According to PET-OMAD-S (machine-learned potential), luzonite-type In0.25Ga0.75P [P-43m, No. 215] has a volume of 21.4 Å³/atom. At the PET-OMat-S (machine-learned potential) level, NiRu [P4/mmm] shows a volume of 12.3 Å³/atom. According to r2SCAN+U, KSrCo2O4 [I-4] has a volume of 14.7 Å³/atom. According to PBE, KCuS [Pnma, No. 62] has a volume of 30.4 Å³/atom. Experimentally, TiCo3 (Pm-3m) has a volume of 11.38 Å³/atom (diffraction). At the MEAM (force field) level, L12 TiCo3 shows a volume of 11.7 Å³/atom. According to LDA, hexagonal antiperovskite NaBa3N (biaxially strained by -1% in the (10-10) plane) has a volume of 36.9 Å³/atom. According to r2SCAN+rVV10, Ag2Te3 [C2/c, No. 15] has a volume of 27.3 Å³/atom. Experiment gives LiGaSe2 (Pna21) a volume of 22.98 Å³/atom (diffraction). According to LDA, LiGaSe2 [I-42d, No. 122] has a volume of 22.4 Å³/atom.